Formula & Symmetry & Case & Functional & Volume [Å³/atom] & observed \\
\hline
Au$_{3}$Sn$_{2}$Ge$_{3}$As$_{6}$ & I$\bar{4}$3m, cubic & - & r2SCAN meta-GGA & 23 & - \\
Li$_{3}$CdF$_{6}$ & R3, rhombohedral & - & r2SCAN meta-GGA & 11 & - \\
Sc$_{12}$Ni$_{5}$Zn & Immm, orthorhombic & - & r2SCAN meta-GGA & 19 & - \\
TlAgHg$_{2}$As$_{2}$Se$_{6}$ & I$\bar{4}$2m, tetragonal & - & r2SCAN+rVV10 & 27 & - \\
ZrTi$_{2}$Al$_{2}$ & P4/mbm, tetragonal & - & r2SCAN meta-GGA & 18 & - \\
YPd4Sn & C2/m & - & r2SCAN meta-GGA & 18 & - \\
VOF$_{2}$ & Cc, monoclinic & - & r2SCAN+U & 12 & - \\
NiAu$_{3}$ & P4/mmm, tetragonal & - & DFT (PBEsol) & 15 & - \\
C$_{9}$H$_{14}$O$_{6}$ & P2$_{1}$, monoclinic & - & r2SCAN+rVV10 & 8 & - \\
InGaO$_{3}$ & Cmc2$_{1}$, orthorhombic & - & r2SCAN+D3(BJ) & 12 & InGaO3 (P63/mmc): volume 11.42 Å³/atom (diffraction) \\
Pd$_{9}$Te$_{4}$ & P2$_{1}$/c, monoclinic & - & r2SCAN meta-GGA & 18 & volume 17.66 Å³/atom (diffraction) \\
Ta3C2 & P-3m1 & - & r2SCAN meta-GGA & 13 & - \\
Ba2SrCdTe4 & Imma & Imma order with 62% unlike pairs & DFT (PBEsol) & 37 & - \\
Hf$_{5}$Sc$_{3}$In & Fmm2, orthorhombic & - & HSE06 hybrid DFT & 23 & - \\
Mg6SnSiNF & F-43m & -2.4% uniaxial strain along [111] & LDA+SOC & 16 & - \\
K2PrSbS4 & P2/c & - & r2SCAN+rVV10 & 27 & - \\